DFT results

When Sr2GaTaO6 [I4/m] is calculated with r²SCAN, the V_zz at the Sr nucleus is -2.20 ×10²¹ V/m², the η_Q(Sr) is 0.00, the Sr quadrupolar coupling magnitude is 16.2 MHz, the highest-frequency Sr NQR line is 2.70 MHz, the V_zz at the Ga nucleus is 0.37 ×10²¹ V/m² and the η_Q(Ga) is 0.00.

When MgSrBaS3 [No. 62] (calculated at 300 K) is calculated with r2SCAN+rVV10, the κ_L along a is 2.1 W/m·K, the κ_L,b is 3.1 W/m·K and the κ_ph ∥ c is 1.7 W/m·K.

When AgPd5Y3 [No. 193] is calculated with r²SCAN, the unscreened Drude plasma frequency ħω_p is 4.46 eV, the lowest principal unscreened plasma frequency is 4.25 eV, the lowest plasmon frequency is 9.65 eV, the quasi-static Q_LSPR (−ε_1/ε_2) at 633 nm is 0.09, the α_s (opaque sample) is 40 % and the visible transmittance T_vis at a film thickness of 10 nm is 43 %.

We ran r²SCAN on In3Au4Si [No. 25] and found that its V_zz at the Si nucleus is 1.54 ×10²¹ V/m².

We ran r²SCAN on GaPt4Nb9 [No. 140] and found that its hyperbolic bandwidth is 0.00 eV and its interband ε_2 averaged over 800–2500 nm is 66.

We ran r²SCAN on MgIr2Zn3Ge2 [P3m1] and found that its unscreened Drude plasma frequency ħω_p is 5.32 eV, its lowest principal unscreened plasma frequency is 1.52 eV, its lowest plasmon frequency is 17.68 eV, its α_s (opaque sample) is 49 %, its visible transmittance T_vis at a film thickness of 10 nm is 33 % and its hyperbolic bandwidth is 0.46 eV.

As measured, In2Pt (Fm-3m) has a volume of 21.37 Å³/atom (diffraction). When In2Pt [No. 225] is calculated with PET-MAD-S 1.6 (machine-learned potential), the atomic volume is 21.9 Å3/atom.

When SrCrO4 [I41/amd] is calculated with r²SCAN, the valence-band hole effective mass within the ab plane is 4.5 m0 and the hole effective mass along [001] is 10 m0.

When a Cl-for-O substitution (ClO) in TiZrO4 [No. 13] (Wyckoff position 4g (0.24, 0.08, 0.59)) is calculated with r2SCAN with HSE06 band edges (remark: further charges may be stable), the number of singly occupied orbitals in the +1 charge state is 0.00 and the number of singly occupied orbitals in the 0 charge state is 1.

We ran r2SCAN with HSE06 band edges on a C-for-O substitution (CO) in AgInS2O8 [No. 12] (Wyckoff position 4i (0.25, 0, 0.44), at the chemical potential limit that most favours the defect) and found that its ΔE_f(q = +2) with the Fermi energy at the VBM is 2.96 eV, its ΔE_f(q = +1) with the Fermi energy at the VBM is 4.41 eV, its ΔE_f(q = 0) with the Fermi energy at the VBM is 5.92 eV, its ΔE_f(q = -1) with the Fermi energy at the VBM is 8.98 eV and its ΔE_f(q = -2) with the Fermi energy at the VBM is 12.24 eV.

We ran r²SCAN on MgZr2Ga [P4/mmm] (remark: doubtful) and found that its mean Fermi velocity ⟨v_F⟩ is 3.501 10⁵ m/s and its bare c-axis plasma frequency ω_p,c is 2.937 eV.

When Ga3CuHf4 [No. 25] is calculated with r²SCAN, the lightness (L*) is 72, the CIE a* is 5, the CIE 1976 b* coordinate is 11 and the CIE 1976 a,b chroma is 12.

When Mn6NdGe6 [No. 191] is calculated with r²SCAN, the heat of formation is -0.24 eV per atom.

We ran r²SCAN on a Nb-for-Hf substitution (NbHf) in a-Hf0.3333O0.6667 (site average, Fermi energy at the valence-band edge, relative to body-centred cubic niobium and hexagonal close-packed hafnium) (remark: the same calculation in HSE06 failed its lab check; a learned potential made the glass) and found that its ΔH_f of the defect, charge state +1 is 0.29 eV, its ΔH_f of the defect, charge state 0 is 3.35 eV and its ΔH_f of the defect, charge state -1 is 7.09 eV.

We ran r2SCAN + SOC on SnHgCu2TeS3 [No. 8] (remark: The undoped crystal's own electrons and holes change the coefficient by 10 μV/K or more up to 10¹⁹ per cm³ at 300 K, up to 10²⁰ at 600 K and up to 10²⁰ at 900 K, and the second set's often at heavier doping and lower temperature too. Those values, of which some even have their sign reversed, hang on the gap, and on giving electrons and holes the same relaxation time. r2SCAN usually makes a gap too narrow. HSE06 gives these bands a gap of 0.51 eV) and found that its undoped conductivity σ divided by scattering time τ at 300 K is 0.67 ×10¹⁸ per Ω m s, its undoped conductivity σ divided by scattering time τ at 600 K is 2.1 ×10¹⁸ per Ω m s and its undoped conductivity σ divided by scattering time τ at 900 K is 4.6 ×10¹⁸ per Ω m s.

We ran r²SCAN on Al2CoNb6 [No. 189] and found that its bulk modulus K is 177 GPa.

We ran r2SCAN+rVV10 on C10H13Cl2NO4 [P-1] and found that its hole effective mass along [10−1] is 2.4 m0, its hole mass m_h at 4 degrees from [101] is 7.4 m0 and its m_h* (3° from b*) is 28 m0.

When Zr2La2O5Te2 [No. 139] is calculated with r2SCAN+rVV10, the n(La 5d) per atom summed over filled states is 1.6, the mean energy of the filled lanthanum 5d states measured from the valence band edge is -3.49 eV, the n(La 4f) per atom summed over filled states is 0.2, the mean energy of the filled lanthanum 4f states measured from the valence band edge is -2.40 eV, the n(Zr 4d) per atom summed over filled states is 1.8 and the mean energy of the filled zirconium 4d states measured from the valence band edge is -5.55 eV.

We ran r2SCAN + SOC on AlCuBr3Cl [No. 1] and found that its spin-orbit-induced spin splitting in the valence band is 0.00 meV, its linear-in-k valence-band spin-splitting parameter is 0.06 eV Å, its CB spin splitting is 0.00 meV and its conduction-band spin-splitting constant α is 0.06 eV Å.

When BiAg3 [No. 59] is calculated with HSE06, the calculated E_gap is 0.00 eV.

When ZnMn2O8 [P-3] is calculated with r2SCAN+rVV10, the modulus of rigidity (G) is 19.2 GPa, the Young's modulus (Y) is 45.7 GPa, the lateral contraction ratio ν is 0.19, the crystal density is 3.44 g/cm^3, the bulk modulus (K) is 24.8 GPa and the A^U is 0.95.

We ran HSE06 on Si on Hf's site next to W on Hf's site in HfZrO4 [Pc] (an ordered alloy) (remark: some electrons of Si_Hf–W_Hf(-3) may be the host's own) and found that its (-/3-) CTL above the VBM is 5.04 eV and its (-/3-) CTL below the CBM is 0.55 eV.

We ran r2SCAN, against HSE06's band edges on a H interstitial (H_i) in B2AsP [No. 115] and found that its defect donor level below the conduction band edge is 1.13 eV, its acceptor ionization energy ΔE_A from the valence band edge is 1.53 eV, its min(E_T − E_V, E_C − E_T) for the deepest defect level is 0.67 eV and its E_f(H_i⁺, E_F = E_VBM) is 2.32 eV.

When AlY2 [No. 139] is calculated with r²SCAN, the calculated E_gap is 0.00 eV.

When a Mg-for-Li substitution (MgLi) in wurtz-stannite CdLi2SiS4 (in the growth regime where the defect forms most readily) is calculated with r2SCAN with HSE06 band edges (remark: further charges may be stable), the ΔE_f(q = +1) with the Fermi energy at the VBM is -1.87 eV and the ΔE_f(q = -1) with the Fermi energy at the VBM is 5.57 eV.

We ran r²SCAN on AuUGe [No. 194] and found that its plasma energy ħω_p is 1.70 eV, its v_F,rms is 1.63 ×10⁵ m/s, its ρ_0 × λ is 30.5 ×10⁻¹⁶ Ω m², its minimum plasma energy ħω_p is 1.40 eV, its plasma frequency along the direction where it is highest is 2.18 eV and its figure of merit ρλ along the optimal transport axis is 19.6 ×10⁻¹⁶ Ω m².

We ran r2SCAN with HSE06 band edges on a Se antisite on the Ga site (SeGa) in Ga2ZnSe4 [No. 111] (in the growth regime where the defect forms most readily) and found that its ΔH_f (E_F = E_VBM + E_g/2) is 1.73 eV.

We ran HSE06 on Tl3SO4F [No. 215] and found that its atomic volume is 20.0 Å3/atom.

When ZnMn2(PO4)2·H2O [No. 14] is calculated with r2SCAN+U, the V_zz at the Zn nucleus is 5.31 ×10²¹ V/m², the η_Q(Zn) is 0.97, the Zn quadrupolar coupling magnitude is 15.7 MHz and the highest-frequency Zn NQR line is 4.16 MHz.

When orthorhombic BiF3(101) with a rhombohedral TlBiS2(0001) overlayer is calculated with r2SCAN+rVV10, the work of separation is 0.339 J/m^2, the shortest interatomic distance across the interface is 2.81 Å and the dipole-induced potential shift at the interface is -0.785 eV.

In the lab, CoPS (pyrite-type derivative) shows a density of 5.08 g/cm³ (298 K, tetragonal, X-ray density). We ran r²SCAN on pyrite-type CoPS and found that its modulus of rigidity (G) is 139 GPa, its Young's modulus (Y) is 323 GPa, its lateral contraction ratio ν is 0.16, its crystal density is 5.13 g/cm^3, its bulk modulus (K) is 159 GPa and its A^U is 0.20.

When RhNiBa6 [No. 148] is calculated with r²SCAN, the net magnetic moment μ is 0.13 μB per atom.